{"formula": "Y3Zr3CuTe2", "sg": "P-62m, No. 189", "xc": "r2SCAN", "logarithmic volume derivative of the magnetic moment": 4.46, "inverse volume compressibility [GPa]": 78.6}
{"formula": "Ga2Se2Te", "sg": "I41md, No. 109", "case": "+0.5% biaxial strain parallel to (100)", "xc": "r2SCAN", "remark": "doubtful", "electron effective mass [m_0]": 0.41}
{"formula": "Fr2LiSbCl6", "sg": "Fm-3m", "case": "121Sb Mössbauer spectrum", "xc": "r2SCAN+rVV10", "isomer shift at Sb nuclei (InSb standard) [mm/s]": -10.80, "antimony nuclear quadrupole coupling e²Qq [mm/s]": 0.00}
{"formula": "Ba2SiTe2Se2", "sg": "P21/m", "xc": "r2SCAN+rVV10", "Ba-projected mean phonon frequency [cm-1]": 78, "Si-projected mean phonon frequency [cm-1]": 347, "Te-projected mean phonon frequency [cm-1]": 86, "Se-projected mean phonon frequency [cm-1]": 135}
{"formula": "PtCu15Zn4", "sg": "P4/mmm", "xc": "r2SCAN", "resistivity–mean free path product along the worst axis [×10⁻¹⁶ Ω m²]": 11.3}
{"formula": "Na(110) deposited on MgO(110) (rock salt structure)", "xc": "r2SCAN+rVV10", "interlayer distance at the interface [angstrom]": 1.85}
{"formula": "Hf2NbRh5", "sg": "Pbam, No. 55", "xc": "r2SCAN", "V/N [Å³/atom]": 15.9}
{"formula": "Cr5Se6S2", "sg": "P-3m1, No. 164", "xc": "r2SCAN with spin–orbit coupling", "S orbital moment for magnetization along the c axis [μ_B]": 0.005, "μ_orb of S (spins ∥ a) [μ_B]": 0.003}
{"formula": "MgO(100) (Fm-3m) on AgLaOS(001) (P4/nmm), fit 3", "xc": "r2SCAN+rVV10 with HSE06 band edges", "valence-band edge of MgO above that of AgLaOS [eV]": -2.52, "conduction-band edge of MgO above that of AgLaOS [eV]": 1.78}
{"formula": "RbH2Cl", "sg": "Pmmn, No. 59", "xc": "r2SCAN with spin–orbit coupling", "spin splitting ΔEVB [meV]": 0.00, "spin-splitting parameter α of the valence band [eV Å]": 0.00, "spin-orbit-induced spin splitting in the conduction band [meV]": 0.00, "spin-splitting coefficient α for conduction electrons [eV Å]": 0.00}
{"formula": "BaBe2P2", "sg": "I4/mmm, No. 139", "xc": "r2SCANh", "calculated energy gap [eV]": 0.95}
{"formula": "SrB2MnO6", "sg": "R-3, No. 148", "xc": "r2SCAN", "largest local spin magnetic moment μ_spin [μ_B]": 2.671}
{"formula": "Ir2Ga", "sg": "P2/m", "case": "Co substituting for Ir (next to 6 Ga and 7 Ir), 1 in 16", "xc": "r2SCAN+rVV10", "density of states within about 0.4 eV of the Fermi energy [states/eV per atom]": 0.548}
{"formula": "SmZnSn", "sg": "P63/mmc, No. 194", "xc": "r2SCAN", "interband imaginary permittivity ε″ at 3 eV": 16, "interband imaginary permittivity ε″ at 5 eV": 9.0}
{"formula": "Sb2Se2S", "sg": "R3m, No. 160", "xc": "HSE06", "calculated Eg (direct) [eV]": 0.69, "bandgap calculated with spin–orbit coupling (SOC) [eV]": 0.55, "calculated lowest direct bandgap including spin-orbit interaction [eV]": 0.55, "observed": "Sb2Se2S (alloy, Pnma): band gap = 1.25 eV (nanostructure, optical absorption)"}
{"formula": "Cs2VI2Cl4", "sg": "Immm", "xc": "r2SCAN+U+rVV10", "spontaneous magnetization [T]": 0.039}